{"compound": "Bi2S3", "space_group": "R-3c", "method": "r²SCAN", "volume [Å³ per atom]": 27.8, "lab value": "Bi2S3 (Pnma): volume 25.35 Å³/atom (diffraction)"}
{"compound": "CaYIrRh3", "space_group": "#160", "method": "PBEsol", "volume [Å³ per atom]": 17.3}
{"compound": "Hf3Ir2PdGaAl2", "space_group": "Amm2", "method": "r²SCAN", "volume [Å³ per atom]": 16.9}
{"compound": "MgGeS2", "space_group": "#123", "method": "PBEsol", "volume [Å³ per atom]": 18.2}
{"compound": "La2MnZnN", "space_group": "#123", "method": "r²SCAN", "volume [Å³ per atom]": 21.3}
{"compound": "Sc7Pd2Te2", "space_group": "#44", "method": "HSE06", "volume [Å³ per atom]": 22.5}
{"compound": "Mg6Pt5Cu", "space_group": "#10", "method": "r²SCAN", "volume [Å³ per atom]": 15.4}
{"compound": "LaTi2Ga2", "space_group": "#139", "method": "r²SCAN", "volume [Å³ per atom]": 21.4}
{"compound": "BaAl2GeS6", "space_group": "#1", "method": "r²SCAN", "volume [Å³ per atom]": 23.6}
{"compound": "Ba2RuO6", "space_group": "#38", "method": "r²SCAN", "volume [Å³ per atom]": 14.9}
{"compound": "Ti2CoAl3", "space_group": "#123", "method": "BLYP", "volume [Å³ per atom]": 15.1}
{"compound": "Co7Ag", "space_group": "#187", "method": "EAM (force field)", "volume [Å³ per atom]": 12.0}